* FeN4 [P-1]: r2SCAN volume 7.5 A^3/atom
* hexagonal LaNiSb [P63/mmc, No. 194]: r2SCAN ΔE_f -0.97 eV/atom
* cubic K2LiAlF6: HSE06 computed bandgap energy 10.22 eV
* tetragonal SrNi2F6 [I-42m, No. 121]: r2SCAN+U total magnetic moment per atom 0.00 μB per atom
* TlBa2NbO6 [Fm-3m]: r2SCAN ρ_calc 7.40 g/cc, energy relative to the most stable decomposition products -25 meV atom⁻¹, cohesive energy (E_coh) 5.56 eV/atom
* rhombohedral Li4SeBr2 [R3m, No. 160]: r2SCAN, of the electrons alone refractive index anisotropy (Δn) 0.025, refractive index 1.780
* InGa2N3 [P3m1]: r2SCAN computed direct gap E_g,dir 0.665 eV
* tetragonal SrAu2Cd2 [I4/mmm, No. 139]: r2SCAN ΔE_f -0.56 eV/atom
* Y2CI2 [P-3m1]: r2SCAN+D4 volume 27.3 A^3/atom
* Pb2ZrTiO6 [P4/mmm]: PBEsol (remark: doubtful) average electron effective mass 0.75 m_e
* cubic Li3AgH [Pm-3m, No. 221]: r2SCAN ΔE_f -0.20 eV/atom
* cubic Al4SbP3 [P-43m, No. 215]: PBEsol maximum zone-centre vibrational frequency of the computational cell 403.6 cm-1, enthalpy of mixing ΔH_mix from the F-43m end members AlP and AlSb 59.38 meV atom⁻¹
* theta-dinickel silicide [P63/mmc, No. 194]: r2SCAN (remark: doubtful: it includes the strain energy of another functional's geometry) ΔE_f -0.49 eV/atom; vs observed: Ni2Si (Pnma): formation enthalpy -132 kJ/mol
* Ge, doped with 10^20.07 cm⁻³ Ga, grown at 850 °C: VASP (PBEsol) log₁₀ of the valence-band hole concentration in cm⁻³ 20.07
* hcp Zn [P63/mmc], at 5 GPa: LDA computed bandgap energy 0.00 eV; vs observed: Zn (P63/mmc) at ambient pressure: band gap 0 eV (a metal, no gap)
* TiNbMoRh [F-43m]: SevenNet-0 (machine-learned potential) min. optical phonon freq. at Γ (imag. as negative) 75.58 cm-1